Calculated properties

| Crystal | Space group | Case | Method | Calculated band gap E_g [eV] | lab value |
|---|---|---|---|---|---|
| monoclinic SnV2Br6 | C2/m | - | HSE06 | 3.02 | - |
| trigonal Li6HfTi2N6 | P-3 | - | HSE06 | 2.62 | - |
| triclinic Rb2TeSeS4 | P1 | uniaxial ε_[001] = +2.4%, ε_⊥ = 0 | HSE03+SOC | 1.73 | - |
| tetragonal Ag2ZnSiTe4 | I-4 | - | GGA-PBEsol | 0.60 | - |
| monoclinic Hf2ZrSeS5 | Cm | - | HSE06 | 1.59 | - |
| tetragonal BaMgAu2Ga | I-4m2 | - | LDA | 0.00 | - |
| monoclinic Th2CoAu | P21/m | - | r²SCAN | 0.00 | - |
| In4BiAs2Sb | P-4m2 | - | r2SCAN+D3(BJ) | 0.00 | - |
| cubic lead manganite | - | - | HSE06 | 0.00 | - |
| NaPb2SbBr8 | P2/m | - | HSE06 | 2.68 | - |
| triclinic Li2W2O7 (lithium ditungstate) | P-1 | - | HSE06 | 5.23 | band gap 4.03 eV (powder, UV-Vis diffuse reflectance) |
| orthorhombic CuMgPu2O8 | Cmmm | - | HSE06 | 2.16 | - |